When InSb [R-3m] is calculated with r2SCAN+rVV10, the density is 5.62 g/cm³, the energy above the convex hull of competing phases is 47 meV atom⁻¹, the cohesive energy is 2.88 eV atom⁻¹ and the total density of states (TDOS) at E$_F$ is 0.08 per eV per atom. In experiments on InSb (F-43m), the density is 5.76 g/cm³ (solid at its melting point) and the cohesive energy is 523 kJ/mol, or 2.71 eV per atom (298 K, enthalpy of atomization at 25 C). We ran WC on YSeS [Pmmm] (1 + 1 superlattice) and found that its optical absorption threshold at 10 per micron is 2.718 eV, its power reflection coefficient at 589 nm is 28.18 %, its optical constant n at 589 nm is 3.244, its extinction coefficient κ (λ = 589 nm) is 0.235, its optical constant n at 193 nm is 1.824 and its extinction coefficient κ (λ = 193 nm) is 2.124. We ran HSE on tetragonal SnTe$_4$Zn$_3$ [I-42m] and found that its calculated electronic band gap is 0.8 eV. When triclinic Al$_2$BaGeS$_6$ [P1] (at 300 kelvin) is calculated with r²SCAN, the 50% thermal conductivity accumulation frequency is 38 cm-1 and the 90% thermal conductivity accumulation frequency is 210 cm-1. When orthorhombic BaZnF$_4$ (barium zinc fluoride) [Cmc2$_1$] is calculated with MS2, Reuss's bound, as under hydrostatic pressure, the compression modulus is 55 GPa. We ran r²SCAN on orthorhombic BaSrZn$_4$ [Immm] and found that its lightness in the CIE L*a*b* color space is 85, its a* value is -5, its CIELAB b* is 11 and its C* value in CIELAB color space is 12. We ran r²SCAN on YMgIr2Ga2 [P-3m1] and found that its G-modulus is 61.0 GPa, its Young's modulus is 157 GPa, its Poisson's ratio ν is 0.28, its density is 10 g/cm³, its bulk modulus of elasticity is 114 GPa and its A^U is 1.0. We ran r2SCAN+rVV10 with HSE06 band edges on a TiSi$_2$ (111) [Fddd] contact on trigonal SiO$_2$ (01-11) (remark: this method failed a lab check: a barrier's change between two metals on one substrate) and found that its Schottky barrier to the conduction band is 3.81 eV and its Schottky barrier to the valence band is 4.06 eV. When monoclinic C$_2$H$_4$O$_2$SSe [Pc] (at 1.5 GPa) is calculated with rVV10, the atomic volume is 11 Å3/atom. Experiment gives C2H4O2SSe (Pc) at ambient pressure a volume of 11.87 Å³/atom (173 K, diffraction). When orthorhombic F$_3$OW [P2$_1$2$_1$2$_1$] is calculated with r2SCAN+U and HSE06, the stiffness matrix element C$_{11}$ is 40.5 GPa, the stiffness matrix element C$_{12}$ is 27.3 GPa, the stiffness matrix element C$_{13}$ is 18.8 GPa, the stiffness matrix element C$_{22}$ is 92.4 GPa, the stiffness matrix element C$_{23}$ is 31.7 GPa and the stiffness matrix element C$_{33}$ is 75.2 GPa. When monoclinic CdCs$_4$H$_2$Sb$_2$Zn [Pm] is calculated with DFT-LDA (remark: doubtful), the m$_e$* is 0.49 m_0. We ran r²SCAN on monoclinic MnTaTi$_3$ [C2/m] and found that its mean net atomic charge of Ti from Bader analysis is 0.70 e, its mean net atomic charge of Ta from Bader analysis is -0.82 e and its mean net atomic charge of Mn from Bader analysis is -1.28 e. When CB electrons in tetragonal O$_6$Sc$_2$W [P4$_2$/mnm] is calculated with r2SCAN + SOC, the maximum PF/τ at 300 K is 10 ×10¹⁰ W/(m K² s), the maximum PF/τ at 600 K is 17 ×10¹⁰ W/(m K² s) and the maximum PF/τ at 900 K is 18 ×10¹⁰ W/(m K² s). When Na2MgGeO4 [Pc] is calculated with r²SCAN, the average on-site force constant of Na is 65 N/m, the average on-site force constant of Mg is 225 N/m, the average on-site force constant of Ge is 600 N/m and the average on-site force constant of O is 238 N/m. We ran r²SCAN on tetragonal Ca$_2$Cl$_2$F$_5$Rb$_3$ [I4/mmm] and found that its convex hull distance ΔE$_{hull}$ is 34 meV atom⁻¹, its cohesive energy is 4.44 eV atom⁻¹ and its density is 3.23 g/cm³. We ran HSE on Mg on Zr's site next to Si on Zr's site in monoclinic ZrO2 [P21/c] (remark: the host may rearrange around Mg_Zr–Si_Zr(+1); a lower state of Mg_Zr–Si_Zr(+1) may be missing) and found that its pair binding energy (energy released on pairing) for (Mg$_\text{Zr}$–Si$_\text{Zr}$)$^{+1}$ from Mg$_\text{Zr}^{0}$ + Si$_\text{Zr}^{+1}$ is 1.02 eV.